Computed values

DFT (PBEsol) run on ordered Ba₀.₅Sr₀.₅SnS₂ (space group P2/m, No. 10) (remark: doubtful) finished: hole effective mass (harmonic mean over directions) = 0.458 m_e
DFT (PBEsol) run on Rb5AuI4 (space group I4/mmm), +0.5% biaxial strain in the (001) plane finished: elastic strain energy = 0.212 meV/atom, average in-plane normal stress (+ tensile, − compressive) = 0.142 GPa
an optimally tuned hybrid (PBE-based, with a spin-orbit correction) run on ScSbO₄ (space group P2₁/c, No. 14) finished: calculated band gap indirectness (E_dir − E_g) from the optimally tuned hybrid = 0.00 eV
CAM-B3LYP run on ilmenite-type TiNiO₃, r2SCAN+U relaxed structure finished: calculated band-gap energy = 7.42 eV
r2SCAN+rVV10 run on NiOF3 (space group C2/m) finished: heat of formation = -1.45 eV per atom
r2SCAN+rVV10 run on Ag₂KSb₂ (space group C2/m, No. 12) finished: Im ε_inter at ħω = 0.5 eV = 5.8, Im ε_inter at ħω = 0.75 eV = 6.6, Im ε_inter at ħω = 1 eV = 7.0, Im ε_inter at ħω = 1.25 eV = 5.3, Im ε_inter at ħω = 1.5 eV = 6.2, Im ε_inter at ħω = 2 eV = 15
r2SCAN+rVV10 run on Bi₄InLa₂ (space group P4̄m2, No. 115) (remark: metallic, and in good metals electrons carry most of the heat) finished: B/G ratio = 1.94, speed of longitudinal sound waves = 3.08 km s⁻¹, shear wave velocity = 1.70 km s⁻¹, mean sound velocity v_m = 1.90 km s⁻¹, Debye temperature = 177 K, minimum lattice contribution to the thermal conductivity = 0.35 W/(m·K)
r2SCAN+rVV10 run on Tl2MgGeSe4 (space group C2/c), (11-2) surface (remark: perhaps lowered by a distortion) finished: specific surface energy = 0.34 J/m2
r2SCAN meta-GGA run on Sn₃Ba (space group I4/mmm, No. 139) finished: volume = 31.9 Å³/atom; vs experiment: Sn3Ba (P63/mmc): volume 30.93 Å³/atom (120 K, diffraction)
r2SCAN meta-GGA run on ordered CuGa₀.₅Al₀.₅S₂ (space group I4̄2m, No. 121) finished: electron band mass = 0.26 m_e
r2SCAN shifted to the HSE06 gap run on V₂Ca₃O₈ (space group R3̄m, No. 166) finished: direct-transition absorption onset at α = 1 × 10⁴ cm⁻¹ = 5.28 eV, calculated offset of the absorption onset above the band gap = 0.24 eV, direct-transition absorption onset at α = 10 × 10⁴ cm⁻¹ = 5.35 eV, direct absorption coefficient at 589 nm = 0.00 per μm, ideal solar cell efficiency for a 0.5 μm thick absorber with direct absorption only = 0.0 %
r2SCAN meta-GGA run on Zr₂Te (space group Pnma, No. 62) finished: volume = 23.0 Å³/atom
r2SCAN meta-GGA run on V₂B₃/F-terminated diamond(111) finished: interfacial energy = -2.19 J/m2
r2SCAN meta-GGA run on Pd₃Ba₄Ge (space group Pmm2, No. 25) finished: R at λ = 450 nm = 41 %, R at λ = 550 nm = 43 %, R at λ = 633 nm = 41 %, R at λ = 650 nm = 41 %
HSE06 hybrid DFT run on Al₄Fe₇Ge₆ (space group Im3̄m, No. 229) finished: calculated band-gap energy = 0.00 eV
r2SCAN+D3(BJ) run on C10H6Cl2N2S2 (space group P-1), at 4 GPa finished: hole effective mass (harmonic mean over directions) = 3.217 m_e
HSE06 hybrid DFT run on Al₂Ca₃O₆ (space group I4/mmm, No. 139), (001)-oriented surface, O-terminated, with Ca beneath, from the bulk band edges finished: CBM depth below vacuum = 0.93 eV
r2SCAN meta-GGA run on Nb3Sb3O13 (space group Cm) finished: average net Bader charge per Nb atom = 2.90 e, average net Bader charge per Sb atom = 2.38 e, average net Bader charge per O atom = -1.22 e
r2SCAN meta-GGA run on FeCa₃N₃ (space group P6₃/m, No. 176), 300 K finished: Λ_median of heat-carrying phonons = 37 nm, κ-weighted median phonon speed = 3.7 km s⁻¹, median phonon lifetime (heat-carrying modes) = 8.3 ps
r2SCAN meta-GGA run on Al₄EuPr₃O₁₂ (space group C2, No. 5) finished: hole mass 6° off [101̄] = 3.4 m_e, hole mass along the b-axis = 4.2 m_e, hole mass 6° off [101] = 9.2 m_e
r2SCAN+rVV10 run on Mo₃S₂SeTe₃ (space group Cm, No. 8), freestanding sheet, 1 ML finished: cleaving energy = 0.38 J/m2
r2SCAN meta-GGA run on cubic Laves phase Al₂Sr finished: density of states at the Fermi level = 0.44 per eV per atom
r2SCAN+U+rVV10 run on VKCs₂I₆ (space group C2/m, No. 12) finished: J_s = 0.053 T
r2SCAN meta-GGA run on CuPt₂Ni (space group P4/mmm, No. 123) finished: volume-normalized absorption cross section of a small nanosphere in water (400–700 nm) = 15 μm²/μm³, volume-normalized absorption cross section of a small nanosphere in water (700–1350 nm) = 3.3 μm²/μm³
r2SCAN+rVV10 run on Pm-3m YZn(110) on P-3m1 Mg3Nb6O11(11-20) (remark: this method failed a lab check: work of separation) finished: work of separation (WoS) = 2.60 J/m2
MVS run on Sn₄Ir, (100) surface slab, ~13 Å thick (remark: doubtful) finished: N(E) within ~0.2 eV of E_F = 0.429 states/eV per atom
r2SCAN meta-GGA run on SrAl2Sn2 (space group I4/mmm) finished: heat of formation = -0.27 eV per atom
r2SCAN meta-GGA run on HfO2 (space group Pca21) finished: compliance coefficient S11 (0 K) = 3.18 1/TPa, compliance coefficient S22 (0 K) = 2.96 1/TPa, compliance coefficient S33 (0 K) = 2.81 1/TPa, compliance coefficient S12 (0 K) = -0.91 1/TPa, compliance coefficient S13 (0 K) = -0.53 1/TPa, compliance coefficient S23 (0 K) = -0.72 1/TPa
vdW-DF-C09 run on Zr₄MgSe₈ (space group C2/m, No. 12), point defect S_Se (site 1 of 3), on 1 of 16 sublattice sites finished: N(E) within ~0.4 eV of E_F = 0.413 states/eV per atom
MACE-MPA-0 (machine-learned potential) run on Sn3Ge5S8 (space group Cm), Cm order with 25% unlike pairs finished: volume = 22.7 Å³/atom
rev-vdW-DF2 run on β-GaSe, uniaxial strain ε = +0.5% along [0001] finished: volume = 25.1 Å³/atom; vs experiment: unstrained GaSe (P63/mmc): volume 24.13 Å³/atom (diffraction)
r2SCAN+rVV10 run on V₂MnAg₂Te₆ (space group C2/m, No. 12) finished: plasma energy = 1.68 eV, root-mean-square Fermi velocity = 2.91 ×10⁵ m/s, ρλ = 62.6 ×10⁻¹⁶ Ω m², lowest plasma frequency ω_p = 1.15 eV, highest plasma frequency ω_p in any direction = 1.91 eV, ρλ along the most favorable axis = 48.6 ×10⁻¹⁶ Ω m²